1. Rh₂Pt₃Se₁₀ (space group P3̄m1): r2SCAN+rVV10 E_hull 27 meV/atom, cohesive energy of the solid 4.25 eV/atom, N(E_F) 0.30 per eV per atom, bare electronic specific heat coefficient γ 10.5 mJ/(mol K²), density 8.64 g/cm3, formation energy with SOC -0.444 eV/atom
2. Ir₃Rh₃Ti₂ (space group Pm): r2SCAN meta-GGA E_hull 37 meV/atom, cohesive energy of the solid 6.58 eV/atom, N(E_F) 0.69 per eV per atom, bare electronic specific heat coefficient γ 12.96 mJ/(mol K²), density 14.38 g/cm3, formation energy with SOC -0.694 eV/atom
3. double perovskite MnNiTb₂O₆: r2SCAN+U heat capacity C_v at 50 K 27 J/(mol K), heat capacity C_v at 100 K 74 J/(mol K), heat capacity C_v at 200 K 152 J/(mol K), heat capacity C_v at 298 K 193 J/(mol K), heat capacity C_v at 600 K 233 J/(mol K), heat capacity C_v at 1000 K 243 J/(mol K)
4. CaGe₃ (space group I4/mmm): r2SCAN with the coupling to phonons Sommerfeld coefficient γ (r2SCAN, SOC-corrected where applicable) 6.49 mJ/(mol K²) [observed: Sommerfeld coefficient = 6.32 mJ/(mol K²) (from the heat capacity)]